Simulation summary

Crystal & Symmetry & System & Functional & Remark & Volume per atom [Å³ per atom] & expt. \\
\hline
K$_{2}$BaV$_{3}$F$_{12}$ & #12 & - & r2SCAN+U & - & 16 & - \\
RbCdSnCl$_{5}$ & #15 & - & r2SCAN+rVV10 & - & 32 & - \\
Sc$_{4}$ZnSeS$_{2}$ & #10 & - & r2SCAN meta-GGA & - & 19 & - \\
MgBiS$_{2}$Br & #12 & - & r2SCAN meta-GGA & - & 24 & - \\
Ag$_{6}$ClF$_{5}$ & #12 & - & r2SCAN meta-GGA & - & 15 & - \\
Ti$_{3}$Fe & #71 & - & r2SCAN meta-GGA & - & 15 & - \\
Hf3O3N2 & Cmcm & - & r2SCAN+rVV10 & - & 14 & - \\
K2MgZnP2 & Ibam & - & r2SCAN meta-GGA & - & 24 & - \\
VMoO$_{5}$F & #7 & - & r2SCAN meta-GGA & - & 13 & - \\
monoclinic TaNi$_{3}$ & - & - & r2SCAN0 & - & 12 & TaNi3 (Pmmn): volume 12.34 Å³/atom (diffraction) \\
MgLiVO4 & Cmcm & - & LDA+U & - & 10 & volume 10.80 Å³/atom (293 K, diffraction) \\
Na2CN2 & C2/m & - & r2SCAN meta-GGA & - & 13 & - \\
Zr$_{4}$HfAlN$_{6}$ & #12 & -0.5% biaxial strain in the (001) plane & HSE06 hybrid DFT & - & 13 & - \\
CH$_{7}$N$_{7}$O$_{4}$ & #7 & - & MACE-MPA-0+D3(BJ) (machine-learned potential) & doubtful: it relaxed to a cell whose proportions differ from the given one's by over 8% & 10 & volume 9.59 Å³/atom (293 K, diffraction) \\
Y$_{3}$CuGa$_{3}$Sn$_{2}$ & #189 & - & r2SCAN meta-GGA & - & 22 & - \\
BaBe$_{2}$(BO$_{3}$)$_{2}$ & #70 & - & r2SCAN meta-GGA & - & 11 & volume 10.89 Å³/atom (diffraction) \\
MgHgGe2As4 & I-4 & - & r2SCAN meta-GGA & - & 25 & - \\
Ba$_{2}$Cu$_{7}$(AsO$_{4}$)$_{6}$ & #2 & - & r2SCAN+U & - & 13 & volume 12.82 Å³/atom (diffraction) \\
CaSiN2 & Cmce & - & MACE-MPA-0 (machine-learned potential) & - & 13 & CaSiN2 (Pbca): volume 12.11 Å³/atom (150 K, diffraction) \\
Zr2OSe3 & P4/nmm & - & r2SCAN+rVV10 & - & 19 & - \\
Sc$_{2}$V$_{2}$O$_{7}$ & #227 & - & r2SCAN+U & - & 10 & - \\
Ba$_{6}$Bi$_{4}$O & #128 & - & r2SCAN+rVV10 & - & 39 & - \\
BaF$_{2}$ & #189 & - & GGA-PBEsol & - & 17 & BaF2 (Fm-3m): volume 19.86 Å³/atom (diffraction) \\
NbIrSi & F-43m & - & GGA-PBEsol & - & 17 & NbIrSi (Pnma): volume 14.76 Å³/atom (diffraction) \\